Computed values

crystal & space group & system & experiment & theory & result \\
\hline
CaGaSnH & #156 & - & - & DFT (PBEsol) & shear modulus (VRH average) 33.25 GPa; Young's modulus E in the Hill approximation 80.73 GPa; elastic constant C11 119.4 GPa; elastic constant C12 35.91 GPa; elastic constant C13 20.99 GPa; elastic constant C33 58.83 GPa \\
SnSiO4 & #141 & - & - & PET-OMAD-S (machine-learned potential) & shear modulus (VRH average) 90.75 GPa; Young's modulus E in the Hill approximation 236.8 GPa; elastic constant C11 364.2 GPa; elastic constant C12 60.63 GPa; elastic constant C13 142.6 GPa; elastic constant C33 430.6 GPa \\
Na7LiSe4 & #215 & - & - & PET-OMat-S (machine-learned potential) & shear modulus (VRH average) 13.26 GPa; Young's modulus E in the Hill approximation 33.67 GPa; highest zone-center phonon frequency of the computed cell 247.2 cm^-1; mixing energy relative to Li2Se and Na2Se in the Fm-3m structure 19.36 meV atom⁻¹; VRH Poisson's ratio 0.270; longitudinal acoustic velocity (polycrystalline average) 4.023 km s⁻¹ \\
Pb6S5Se & #164 & - & - & DFT (PBEsol) & shear modulus (VRH average) 32.55 GPa; Young's modulus E in the Hill approximation 82.43 GPa; elastic constant C11 100.2 GPa; elastic constant C12 30.07 GPa; elastic constant C13 46.05 GPa; elastic constant C33 84.79 GPa \\
Y2InN3 & #164 & - & - & DFT (PBEsol) & shear modulus (VRH average) 95.13 GPa; Young's modulus E in the Hill approximation 241.0 GPa; elastic constant C11 328.0 GPa; elastic constant C12 106.3 GPa; elastic constant C13 92.68 GPa \\
AgCuI2 & #156 & - & - & DFT (PBEsol) & shear modulus (VRH average) 9.77 GPa; Young's modulus E in the Hill approximation 27.07 GPa; elastic constant C11 50.22 GPa; elastic constant C12 31.83 GPa; elastic constant C13 31.69 GPa \\
CaF2-type PtGa2 & - & - & - & MACE-MPA-0 (machine-learned potential) & shear modulus (VRH average) 16.64 GPa; Young's modulus E in the Hill approximation 47.01 GPa; elastic constant C11 104.2 GPa; elastic constant C12 82.26 GPa; elastic constant C44 22.02 GPa; VRH Poisson's ratio 0.412 \\
epsilon-HfH2 & #139 & - & - & PET-OMAD-S (machine-learned potential) & shear modulus (VRH average) 30.74 GPa; Young's modulus E in the Hill approximation 86.49 GPa; elastic constant C11 216.2 GPa; elastic constant C12 135.6 GPa; elastic constant C13 133.5 GPa; elastic constant C33 169.9 GPa \\
CuAu-ordered AlGaAs2 & #115 & - & - & PET-OMAD-S (machine-learned potential) & shear modulus (VRH average) 36.91 GPa; Young's modulus E in the Hill approximation 93.16 GPa; highest zone-center phonon frequency of the computed cell 358.3 cm^-1; mixing energy relative to GaAs and AlAs in the F-43m structure 4.176 meV atom⁻¹; VRH Poisson's ratio 0.262; longitudinal acoustic velocity (polycrystalline average) 5.055 km s⁻¹ \\
TiMo & Pm-3m & - & - & MACE-MPA-0 (machine-learned potential) & shear modulus (VRH average) 11.38 GPa; Young's modulus E in the Hill approximation 33.15 GPa; elastic constant C11 169.4 GPa; elastic constant C12 105.9 GPa; elastic constant C44 4.75 GPa; VRH Poisson's ratio 0.457 \\
InAlN2 & R-3m & - & - & DFT (PBEsol) & shear modulus (VRH average) 134.7 GPa; Young's modulus E in the Hill approximation 334.1 GPa; elastic constant C11 410.8 GPa; elastic constant C12 133.5 GPa; elastic constant C13 93.60 GPa \\
delafossite InCuO2 & R-3m & - & - & PET-OMAD-S (machine-learned potential) & shear modulus (VRH average) 32.43 GPa; Young's modulus E in the Hill approximation 89.93 GPa; highest zone-center phonon frequency of the computed cell 650.5 cm^-1; VRH Poisson's ratio 0.387; longitudinal acoustic velocity (polycrystalline average) 5.237 km s⁻¹; transverse elastic wave velocity in the polycrystal 2.252 km s⁻¹ \\
rock-salt LiCl & Fm-3m & - & shear modulus 19.3 GPa, Young's modulus 47.97 GPa (NaCl structure, polycrystal, 298 K, Voigt-Reuss-Hill average of single-crystal constants, from single-crystal elastic constants), C11 49.4 GPa (300 K), C12 23.1 GPa (single crystal, 295 K), C44 24.95 GPa (single crystal, 295 K) & DFT (PBEsol) & shear modulus (VRH average) 23.88 GPa; Young's modulus E in the Hill approximation 58.48 GPa; elastic constant C11 64.08 GPa; elastic constant C12 21.01 GPa; elastic constant C44 25.59 GPa; highest zone-center phonon frequency of the computed cell 247.7 cm^-1 \\
NbAs & #109 & at p = 2.5 GPa & - & PET-OMAD-S (machine-learned potential) & shear modulus (VRH average) 78.10 GPa; Young's modulus E in the Hill approximation 202.6 GPa; elastic constant C11 256.3 GPa; elastic constant C12 158.4 GPa; elastic constant C13 120.0 GPa; elastic constant C33 207.5 GPa \\
Sr2H2BrCl & #99 & - & - & PET-OMAD-S (machine-learned potential) & shear modulus (VRH average) 20.98 GPa; Young's modulus E in the Hill approximation 52.98 GPa; highest zone-center phonon frequency of the computed cell 976.4 cm^-1; mixing energy relative to SrHCl and SrHBr in the P4/nmm structure 5.989 meV atom⁻¹; VRH Poisson's ratio 0.263; longitudinal acoustic velocity (polycrystalline average) 3.999 km s⁻¹ \\
Ag & Fm-3m & at 9 GPa & Ag (Fm-3m) at ambient pressure: Young's modulus 81 GPa, C11 124 GPa (single crystal, 300 K), C12 93.4 GPa (single crystal, 293 K), C44 45.5 GPa (single crystal, 298 K), Poisson's ratio 0.38 (298 K); Ag (fcc, Fm-3m) at ambient pressure: shear modulus 29 GPa & PET-OMAD-S (machine-learned potential) & shear modulus (VRH average) 51.89 GPa; Young's modulus E in the Hill approximation 140.4 GPa; elastic constant C11 201.4 GPa; elastic constant C12 137.1 GPa; elastic constant C44 71.47 GPa; VRH Poisson's ratio 0.352 \\
VTa3N4 & P-6m2 & - & - & r2SCAN meta-GGA & shear modulus (VRH average) 254.6 GPa; Young's modulus E in the Hill approximation 615.1 GPa; elastic constant C11 664.8 GPa; elastic constant C12 197.4 GPa; elastic constant C13 143.3 GPa; elastic constant C33 872.8 GPa \\
InGa2AlSb4 & R3m & - & - & PET-MAD-S 1.6 (machine-learned potential) & shear modulus (VRH average) 25.34 GPa; Young's modulus E in the Hill approximation 64.38 GPa; elastic constant C11 84.18 GPa; elastic constant C12 29.46 GPa; elastic constant C13 24.99 GPa; elastic constant C33 93.69 GPa \\
InB2P3 & #119 & - & - & PET-OMAD-S (machine-learned potential) & shear modulus (VRH average) 61.94 GPa; Young's modulus E in the Hill approximation 157.8 GPa; elastic constant C11 191.0 GPa; elastic constant C12 57.40 GPa; elastic constant C13 86.17 GPa; elastic constant C33 213.1 GPa \\
cubic ZnSe & - & ε_biax = -1% in the (001) plane & unstrained ZnSe (F-43m): shear modulus 29 GPa (polycrystal, 298 K), Young's modulus 71 GPa (298 K, Irtran 4); unstrained ZnSe (sphalerite, F-43m): Poisson's ratio 0.28 (CVD material) & DFT (PBEsol) & shear modulus (VRH average) 28.66 GPa; Young's modulus E in the Hill approximation 75.45 GPa; energy relative to the unstrained structure 1.394 meV atom⁻¹; direction-averaged in-plane stress σ_ip (positive for tension) -0.864 GPa; VRH Poisson's ratio 0.316 \\
HfGeS & #129 & - & - & DFT (PBEsol) & shear modulus (VRH average) 91.68 GPa; Young's modulus E in the Hill approximation 225.7 GPa; elastic constant C11 245.5 GPa; elastic constant C12 86.73 GPa; elastic constant C13 79.40 GPa; elastic constant C33 275.9 GPa \\
half-Heusler HfNiSn & - & - & shear modulus 65.9 GPa (half-Heusler, isotropic polycrystal, printed as c44, RUS), Young's modulus 161.1 GPa (half-Heusler, polycrystal, hot-pressed, RUS), Poisson's ratio 0.223 (half-Heusler, polycrystal, RUS) & DFT (PBEsol) & shear modulus (VRH average) 84.43 GPa; Young's modulus E in the Hill approximation 211.1 GPa; elastic constant C11 265.6 GPa; elastic constant C12 78.47 GPa; elastic constant C44 78.82 GPa; VRH Poisson's ratio 0.250 \\
Co3Pt2Pd & #123 & - & - & SevenNet-l3i5 (machine-learned potential) & shear modulus (VRH average) 78.20 GPa; Young's modulus E in the Hill approximation 204.6 GPa; elastic constant C11 330.5 GPa; elastic constant C12 66.49 GPa; elastic constant C13 138.0 GPa; elastic constant C33 253.0 GPa \\
NbMo5Pt2 & P-4m2 & - & - & PET-OMat-S (machine-learned potential) & shear modulus (VRH average) 75.28 GPa; Young's modulus E in the Hill approximation 204.4 GPa; elastic constant C11 394.5 GPa; elastic constant C12 166.0 GPa; elastic constant C13 157.6 GPa; elastic constant C33 400.1 GPa \\
rock-salt ZnO & #225 & - & ZnO (wurtzite, P63mc): shear modulus 45.55 GPa (single crystal, 293 K, Hill average from single-crystal constants, ultrasonic pulse), Young's modulus 124 GPa (Voigt average from measured single-crystal stiffnesses) & DFT (PBE) & shear modulus (VRH average) 58.53 GPa; Young's modulus E in the Hill approximation 157.1 GPa; elastic constant C11 213.6 GPa; elastic constant C12 141.8 GPa; elastic constant C44 81.16 GPa \\
CdZnS2 & #115 & ε_biax = -1.2% in the (001) plane & - & DFT (PBEsol) & shear modulus (VRH average) 23.77 GPa; Young's modulus E in the Hill approximation 64.32 GPa; elastic constant C11 111.1 GPa; elastic constant C12 40.27 GPa; elastic constant C13 63.52 GPa \\
AuTa & P4/mmm & - & - & PET-OMAD-S (machine-learned potential) & shear modulus (VRH average) 78.43 GPa; Young's modulus E in the Hill approximation 208.4 GPa; elastic constant C11 279.7 GPa; elastic constant C12 147.8 GPa; elastic constant C13 168.5 GPa; elastic constant C33 299.9 GPa \\
rock-salt CsCl & #225 & - & CsCl (Pm-3m): shear modulus 10.1 GPa; CsCl (cubic, Pm-3m): Young's modulus 25 GPa (293 K, polycrystal average from single-crystal data) & DFT-LDA & shear modulus (VRH average) 7.49 GPa; Young's modulus E in the Hill approximation 19.93 GPa; elastic constant C11 47.11 GPa; elastic constant C12 5.83 GPa; elastic constant C44 3.19 GPa; highest zone-center phonon frequency of the computed cell 120.3 cm^-1 \\
L12 NbZn3 & - & - & - & PET-OMAD-S (machine-learned potential) & shear modulus (VRH average) 70.91 GPa; Young's modulus E in the Hill approximation 180.8 GPa; elastic constant C11 205.2 GPa; elastic constant C12 98.12 GPa; elastic constant C44 85.60 GPa; VRH Poisson's ratio 0.275 \\
zinc-blende InSb & - & - & shear modulus 22.1 GPa (isotropic average of measured elastic constants), Young's modulus 61.9 GPa (zincblende, isotropic polycrystal average), C11 66.7 GPa (300 K), C12 36.7 GPa (single crystal, 298 K, adiabatic), C44 30.2 GPa (single crystal, 300 K) & DFT (PBEsol) & shear modulus (VRH average) 20.28 GPa; Young's modulus E in the Hill approximation 52.51 GPa; elastic constant C11 60.55 GPa; elastic constant C12 33.59 GPa; elastic constant C44 26.67 GPa; highest zone-center phonon frequency of the computed cell 172.2 cm^-1 \\
NaAlSi & #129 & at p = 4 GPa & - & PET-OMAD-S (machine-learned potential) & shear modulus (VRH average) 27.67 GPa; Young's modulus E in the Hill approximation 71.40 GPa; elastic constant C11 103.2 GPa; elastic constant C12 47.59 GPa; elastic constant C13 29.64 GPa; elastic constant C33 93.46 GPa \\
BiSbSeTe2 & #11 & - & - & SevenNet-0+D3(BJ) (machine-learned potential) & shear modulus (VRH average) 11.38 GPa; Young's modulus E in the Hill approximation 31.11 GPa \\